First-principles data

With DFT (LDA), we obtain for MgHgO2 [R-3m] (+2% uniaxial strain along [1-100], other dimensions held) a theoretical minimum vertical band gap of 2.286 eV.
Calculations on MgTe$_{2}$Zn [R3m, No. 160] (+1.5% biaxial strain in the (0001) plane, other dimensions held) with HLE17 yield a theoretical minimum vertical band gap of 1.913 eV.
With HSE06+D3, we obtain for an ultrathin sheet of S$_{4}$SnTe [C2/m, No. 12] (2 layers) a theoretical minimum vertical band gap of 1.573 eV.
Calculations on Ca2ZrO4 [I4/mmm] with WC yield a theoretical minimum vertical band gap of 3.295 eV.
Calculations on AsLa$_{2}$NbO$_{8}$ [I$\bar{4}$m2, No. 119] (+2% biaxial strain in the (100) plane) with GW (G0W0 from HSE06) yield a theoretical minimum vertical band gap of 7.070 eV.
With mBJ, we obtain for O$_{6}$PbTeTi [P312, No. 149] a theoretical minimum vertical band gap of 2.629 eV.
Calculations on Rb4HCl2Br [P2/m] with evGW@r2SCAN yield a theoretical minimum vertical band gap of 7.171 eV.
Calculations on Si$_{7}$Sn [Cm, No. 8] with r2SCAN0 yield a theoretical minimum vertical band gap of 1.894 eV.
Calculations on Cd$_{2}$Mg$_{2}$S$_{5}$Zn(100) [Imm2, No. 44] (6.0 Å film) with DFT (r2SCAN) yield a theoretical minimum vertical band gap of 2.515 eV.
With HSE06+D3, we obtain for C4H10N4S2 [P21/c] a theoretical minimum vertical band gap of 4.870 eV and a hole effective mass (harmonic mean over directions) of 2.208 m_e.
Calculations on Mg$_{2}$O$_{7}$Zn$_{5}$ [Imm2, No. 44] (Imm2 order with 43% unlike pairs) with DFT (PBEsol) yield a theoretical minimum vertical band gap of 1.117 eV.
Calculations on Bi$_{2}$ClLaO$_{4}$ [P4/mmm, No. 123] (+0.5% biaxial strain in the (001) plane) with HISS yield a theoretical minimum vertical band gap of 3.174 eV, a hole effective mass (harmonic mean over directions) of 0.912 m_e and a median optical excitation energy of 8.017 eV. Experiment gives unstrained Bi2ClLaO4 (P21/c) a band gap of 2.79 eV (powder, optical absorption edge).
Calculations on AlCdSbTe [R3m, No. 160] with hybrid DFT (HSE06) yield a theoretical minimum vertical band gap of 1.584 eV.
With DD-r2SCANH, we obtain for CdS$_{4}$Zn$_{3}$ [R3m, No. 160] (at 1.5 GPa) a theoretical minimum vertical band gap of 3.311 eV. Measurements on Cd0.25Zn0.75S (alloy, P63mc) find a band gap of 3.2 eV (film, optical absorption).
Calculations on CdMg$_{2}$Te$_{5}$Zn$_{2}$ [R3m, No. 160] with SCAN yield a theoretical minimum vertical band gap of 1.499 eV.
Calculations on C14H14Cl2CdN2O [P-1] with HSE06+D3 yield a theoretical minimum vertical band gap of 2.895 eV.
With DFT (LDA), we obtain for AlN$_{4}$ScY$_{2}$ [C2/m, No. 12] (+1% uniaxial strain along [010]) (remark: doubtful: the gap is so narrow that the bands may be crossed or inverted) a theoretical minimum vertical band gap of 1.083 eV.
Calculations on SnSiO4 [Cmmm] (at 5 GPa) with evGW@r2SCAN yield a theoretical minimum vertical band gap of 5.690 eV.
Calculations on C$_{2}$SiTi [P$\bar{4}$m2, No. 115] with HLE17 yield a theoretical minimum vertical band gap of 0.868 eV.
With hybrid DFT (HSE06), we obtain for CsAuF6 [R-3m] (-0.5% biaxial strain in the (0001) plane) a theoretical minimum vertical band gap of 4.745 eV.
Calculations on N$_{2}$TeZr$_{2}$ [Immm, No. 71] (+1% biaxial strain in the (001) plane) with hybrid DFT (HSE06) yield a theoretical minimum vertical band gap of 1.274 eV, a median optical excitation energy of 5.244 eV, an E$_{strained}$ − E$_{unstrained}$ of 2.946 meV/atom and an average of the two in-plane principal stresses (tension taken as positive) of 2.546 GPa.
Calculations on Sb4Se4BrCl3 [P3m1] (-3.6% uniaxial strain along [1-100]) with N12 yield a theoretical minimum vertical band gap of 1.061 eV.
With hybrid DFT (HSE06), we obtain for C3Si [Pmma] a theoretical minimum vertical band gap of 1.836 eV.
Calculations on Ga$_{2}$MgSSe$_{3}$ [P1, No. 1] (+1% uniaxial strain along [001]) with r2SCANh yield a theoretical minimum vertical band gap of 3.139 eV.